With r2SCAN, we obtain for intermetallic La₁₂MgAl₃ in P4/mmm a number of 5d electrons per lanthanum atom in filled states of 2.4, a centroid of the occupied La 5d PDOS (E_F = 0) of -1.03 eV, a number of 4f electrons per lanthanum atom in filled states of 0.1, a centroid of the occupied La 4f PDOS (E_F = 0) of -0.74 eV, a number of 3p electrons per aluminum atom in filled states of 2.1 and a centroid of the occupied Al 3p PDOS (E_F = 0) of -1.20 eV. With r²SCAN+rVV10, we obtain for the Nb₂C(01−11)/Nb(110) interface a work of separation of 4.16 J m-2, a work of adhesion W_ad (at most 2γ_metal) of 4.16 J m-2, a contact angle of 47 deg and a film–substrate separation of 2.23 angstrom. With r2SCAN, we obtain for intermetallic ZrTi₅Pd₆ in Cmmm an unscreened plasma frequency of 4.64 eV, a r.m.s. Fermi speed of 3.98 ×10⁵ m/s, a ρλ of 9.74 ×10⁻¹⁶ Ω m², a smallest principal plasma frequency of 4.09 eV, a maximum Drude plasma frequency of 5.37 eV and a ρ × λ (best axis) of 7.56 ×10⁻¹⁶ Ω m². Calculations on MoPd5 in P-62m with PBEsol (remark: without LO-TO splitting) yield a highest optical phonon frequency at Γ of 234 cm-1. Calculations on ordered RhIn₀.₂Al₀.₈ in P4/mmm with r2SCAN yield a plasma frequency along the a axis of 4.7 eV and a ħω_p,c of 4.6 eV. Calculations on Ba4 S1 Se1 Te2 in P2/m with HSE06 yield a calculated E_g (direct) of 2.35 eV, a calculated E_g (with SOC) of 2.10 eV and a calculated lowest direct energy gap with spin–orbit effects of 2.10 eV. With r2SCAN, we obtain for neutral gold on the arsenic site (Au_As) (site 1 of 2) in Sr₈AuAs₅ (strontium gold arsenide) in I-4 (28-atom host supercell, chemical potentials taken from the elemental phases) a defect formation energy of 2.3 eV. Calculations on O5 Sb1 Y2 in P2₁ with r²SCAN+rVV10 yield a net magnetization of 0.0 μ_B/atom. With r2SCAN, we obtain for stannite copper zinc silicon sulfide a copper electric field gradient (V_zz) of -1.84 ×10²¹ V/m², an asymmetry parameter η of the Cu EFG tensor of 0.00, a Cu quadrupolar coupling constant C_Q (absolute value) of 9.79 MHz, a highest zero-field quadrupole resonance frequency of the Cu nuclei of 4.89 MHz, a zinc electric field gradient (V_zz) of 3.33 ×10²¹ V/m² and an asymmetry parameter η of the Zn EFG tensor of 0.00. With r2SCAN, we obtain for wurtzite gallium(III) arsenide in P6₃mc a volume of 23 Å³/atom. Experimentally, GaAs (F-43m) has a volume of 22.59 Å³/atom (diffraction). With MACE-MPA-0 (machine-learned potential), we obtain for intermetallic Rh₆Pt in C2/m a K_0 of 284 GPa. With Boltzmann equation in r²SCAN, we obtain for perovskite holmium chromite a Wigner coherence term as a fraction of the total lattice thermal conductivity at room temperature (r2SCAN, Boltzmann transport) of 3.66 % and an average phonon broadening relative to mode frequency at room temperature from the BTE with the r2SCAN functional of 1.42 %.